{"compound": "K2PtCl6-type K2RuBr6", "method": "DFT-r2SCAN", "net moment [μB per atom]": 0.22}
{"compound": "In3GaAsSb3", "space_group": "R3m", "method": "DFT-PBEsol", "volume [Å³ per atom]": 31.5}
{"compound": "cubic spinel zinc orthogermanate", "space_group": "Fd-3m", "method": "DFT-r2SCAN", "bulk modulus [GPa]": 195, "experiment": "Zn2GeO4 (R-3): bulk modulus 117.8 GPa (powder, 295 K, synchrotron X-ray diffraction in a diamond anvil cell)"}
{"compound": "DyAl3Cl12", "space_group": "P3112", "system": "Cl vacancy, site 6c at 0.01 0.18 0.51", "method": "DFT-HSE06", "remark": "4f levels left out", "transition level above valence band (+1/0) [eV]": 3.71, "transition level below conduction band (+1/0) [eV]": 2.00, "transition level above valence band (0/-1) [eV]": 3.73, "transition level below conduction band (0/-1) [eV]": 1.97}
{"compound": "carlfriesite (CaTe3O8)", "system": "vacancy on the oxygen sublattice, 8f site, fractional coordinates 0.1, 0.24, 0.12", "method": "r2SCAN with HSE06 band edges", "remark": "further charges may be stable; From another starting structure this defect rearranged the whole cell, so a lower form exists, its energies are upper limits, and its levels may be wrong", "zero phonon line (electron capture at charge +2) [eV]": 2.28, "relaxation energy (electron capture at charge +2) [eV]": 1.31, "mean phonon energy (electron capture at charge +2) [meV]": 50, "lower bound on the Huang Rhys factor (electron capture at charge +2)": 26.3, "classical barrier to nonradiative capture (electron capture at charge +2) [eV]": 0.18, "emission peak if radiative (electron capture at charge +2) [eV]": 0.98}
{"compound": "MgGe(PO4)2", "space_group": "C2/m", "method": "DFT-r2SCAN", "mean on site force constant (Mg) [N/m]": 143, "mean on site force constant (Ge) [N/m]": 437, "mean on site force constant (P) [N/m]": 1032, "mean on site force constant (O) [N/m]": 375}
{"compound": "Sr4V4O11", "space_group": "Pm", "method": "r2SCAN+U and HSE06", "remark": "signs depend on the cell's orientation", "piezoelectric strain coefficient (d31) [pC/N]": -4.1, "piezoelectric strain coefficient (d32) [pC/N]": 1.7, "piezoelectric strain coefficient (d33) [pC/N]": 0.8, "piezoelectric strain coefficient (d35) [pC/N]": -3.0}
{"compound": "(110)-oriented CaAuBi surface", "space_group": "F-43m", "system": "thickness t = 19.4 Å", "method": "DFT (LDA)", "work function [eV]": 3.38}